Computed values

[HSE06] SrGeIrO5 (C2/c): maximum magnitude of the atomic-sphere moment μ(Ir) = 0.11 Bohr magnetons
[HSE06] Cs2TlFeF6 (Fm-3m): maximum magnitude of the atomic-sphere moment μ(Fe) = 4.12 Bohr magnetons
[HSE06] 2H-CuFeO2 (P63/mmc): maximum magnitude of the atomic-sphere moment μ(Fe) = 4.05 Bohr magnetons, maximum magnitude of the atomic-sphere moment μ(O) = 0.26 Bohr magnetons; vs expt.: CuFeO2 (R-3m): ordered moment 4.4 μB (for Fe, by neutron diffraction)
[HSE06] Rb3NiPu2O9 (P-3m1): maximum magnitude of the atomic-sphere moment μ(Pu) = 2.36 Bohr magnetons, maximum magnitude of the atomic-sphere moment μ(Ni) = 1.68 Bohr magnetons, maximum magnitude of the atomic-sphere moment μ(O) = 0.32 Bohr magnetons
[HSE06] RbAg4Cu3F12 (Im-3): maximum magnitude of the atomic-sphere moment μ(Cu) = 0.80 Bohr magnetons, maximum magnitude of the atomic-sphere moment μ(Ag) = 0.17 Bohr magnetons
[HSE06] RbBa2Cr2F11 (I4/mmm): maximum magnitude of the atomic-sphere moment μ(Cr) = 2.41 Bohr magnetons
[HSE06] Cs2AuI4 (P4/mmm): maximum magnitude of the atomic-sphere moment μ(Au) = 0.27 Bohr magnetons, maximum magnitude of the atomic-sphere moment μ(I) = 0.10 Bohr magnetons
[HSE06] Sc2AlVO6 (R3): maximum magnitude of the atomic-sphere moment μ(V) = 1.52 Bohr magnetons